Benchmark for C40 VSi2 (P6422)

Entropy at 300 K. Calculations give 55.83 J/(K mol VSi2) with PBEsol. In the lab it is 59 J/(mol K) (standard entropy, hexagonal, 298 K) and 14 cal/(mol K) (standard entropy, 298 K).

C12. Calculations give 97.03 GPa with MACE-MPA-0 (machine-learned potential), 56.38 GPa with PET-OMat-S (machine-learned potential), 57.06 GPa with r2SCAN, 62.1 GPa with PBEsol and 56.18 GPa with PBE. Measurements give 50.6 GPa (experimental value quoted from Chu et al. 1996).

Density. Calculations give 4.747 g/cm³ with r2SCAN, 4.67 g/cm³ with optB86b-vdW, 4.76 g/cm³ with PBEsol, 4.77 g/cm³ with revTPSS, 4.641 g/cm³ with PBE and 4.77 g/cm³ with r2SCAN+rVV10. In the lab it is 4.71 g/cm³ (CrSi2 type, X-ray density) and 4.6 g/cm³ (300 K).

Lattice constant a. Calculations give 4.523 Å with r2SCAN+rVV10, 4.567 Å with PBE, 4.513 Å with PBE0, 4.515 Å with HSE06, 4.534 Å with r2SCAN, 4.664 Å with vdW-DF2, 4.588 Å with optB88-vdW, 4.492 Å with LDA, 4.559 Å with rev-vdW-DF2, 4.557 Å with optB86b-vdW, 4.542 Å with r2SCAN-L, 4.526 Å with PBEsol, 4.576 Å with rVV10 and 4.593 Å with RPBE. Experiment gives 4.573 Å (C40, single crystal, single-crystal X-ray diffraction).

C33. Calculations give 438 GPa with PBE, 467.5 GPa with MACE-MPA-0 (machine-learned potential), 467.4 GPa with PBEsol, 466 GPa with r2SCAN and 406.3 GPa with PET-OMat-S (machine-learned potential). Measurements give 422.3 GPa (experimental value quoted from Chu et al. 1996).

Lattice constant c. Calculations give 6.322 Å with r2SCAN, 6.308 Å with r2SCAN+D4, 6.247 Å with revPBE+D3, 6.317 Å with HSE06, 6.274 Å with LDA, 6.318 Å with r2SCAN+rVV10, 6.39 Å with revPBE, 6.364 Å with PBE, 6.442 Å with vdW-DF2, 6.226 Å with HSE06+D3, 6.294 Å with PBE0, 6.278 Å with r2SCAN0, 6.319 Å with PBEsol and 6.312 Å with MS2. In the lab it is 6.372 Å, 6.373 Å (C40), 6.36 Å (C40) and 6.359 Å (hexagonal).